Simulation summary

W₃MgK₄O₁₂ (No. 2) by DFT (r2SCAN) → average volume per atom 17.6 Å3/atom [experimental value: volume 17.53 Å³/atom (293 K, diffraction)]
delta-Er2S3 (P21/m) by revPBE+D3 → average volume per atom 22.3 Å3/atom [experimental value: volume 22.95 Å³/atom (diffraction)]
NdMo2SbO9 (C2/c), 121Sb Mössbauer spectrum by DFT (r2SCAN) → Sb IS vs. InSb -3.77 mm/s, Sb Mössbauer quadrupole coupling constant e²qQ 17.58 mm/s, EFG V_zz (Sb) -40.1 ×10²¹ V/m², EFG asymmetry parameter η at the Sb site 0.04
NiCuBa₂Ge₆ (No. 38) by MACE-MPA-0 (machine-learned potential) → lowest zone-centre optic mode frequency (negative when imaginary) 66.26 cm^-1
ZnTl₃Br₅ (No. 140) by r2SCAN+rVV10 → effective mass of electrons in the (001) plane 0.68 m₀, c-axis electron effective mass 1.9 m₀
VW14Mo (Cmmm) by DFT (r2SCAN) → lightness (L*) 79, CIELAB red-green coordinate a* 0.00, b* (CIELAB color) 3, C* 3
Ni₂LuO₄ (No. 227) by r2SCAN+U → Ni local moment 1.49 μB, O local moment -0.03 μB
KAs₄O₆I (No. 191), hole carriers by HSE06+SOC → S (600 K, doping 1e+18 cm⁻³) 682 uV/K, S (600 K, doping 1e+19 cm⁻³) 484 uV/K, S (600 K, doping 1e+20 cm⁻³) 288 uV/K, S (600 K, doping 1e+21 cm⁻³) 103 uV/K
CuTbB₅O₁₀ (No. 72) by DFT (r2SCAN) (remark: 4f levels left out; 4f moments left out) → band-gap shift per unit pressure -9.1 meV/GPa, computed hydrostatic deformation potential of the gap (dE_g/dlnV) 1.00 eV, computed V(∂E_g^dir/∂V) 1.01 eV, fractional change in magnetic moment per fractional change in volume 0.07, bulk modulus −V(∂P/∂V) 110 GPa
Al₃Ga₅P₅As₃ (No. 1), neutral Ga vacancy (VGa) (site 3 of 5), supercell of 32 atoms by DFT (LDA) (remark: doubtful: the moment doesn't fit the electron count, so bands are partly filled on this k-mesh) → total spin moment per cell 0.618 μB, maximum local spin moment 0.163 μB
Fe₅VTa₂B₂ (No. 127) by DFT (r2SCAN) → average volume per atom 10.9 Å3/atom
interstitial F at the Er₃Si₅(11-21)/Si(001) interface, 1.69×10¹⁴/cm² by DFT (r2SCAN) (remark: a lone dopant may differ; an idealized interface; this method failed its lab check) → interfacial segregation energy (Si bulk reference) -2.87 eV, interfacial segregation energy relative to bulk Er₃Si₅ -0.63 eV, E(impurity in Er₃Si₅) − E(impurity in Si) -2.24 eV, n-type SBH modulation by the interfacial dopant, relative to the undoped contact 0.02 eV
Ba2SrCl6 (P-62m), S substituting for Cl (12-fold site), 8.33% S by hybrid DFT (HSE06) → computed widest band gap in the vicinity of the Fermi level 2.675 eV, computed E_LUMO − E_HOMO 1.891 eV, total spin moment per cell 1 μB
Ti₄K₂O₉ (No. 12), [010] axis strained uniaxially by -1.2% by DFT-PBEsol → E_strain 1.063 meV atom⁻¹, σ (uniaxial, tension positive) -2.141 GPa
In₄Y₄La₃ (No. 71) by DFT (r2SCAN) → number of electrons in occupied 5d states per La atom 2.0, centroid of the occupied La 5d PDOS (E_F = 0) -1.34 eV, number of electrons in occupied 4f states per La atom 0.1, centroid of the occupied La 4f PDOS (E_F = 0) -0.84 eV, number of electrons in occupied 4d states per Y atom 1.9, centroid of the occupied Y 4d PDOS (E_F = 0) -1.37 eV
Ni₃Co₂ (No. 12) by DFT (r2SCAN) → Drude plasma energy ħΩ_p 5.70 eV, root mean square (RMS) electron velocity on the Fermi surface 3.74 ×10⁵ m/s, ρ_0 × λ 8.54 ×10⁻¹⁶ Ω m², smallest principal plasma frequency 4.85 eV, max. plasma freq. 6.75 eV, ρ_0λ along the best axis 5.54 ×10⁻¹⁶ Ω m²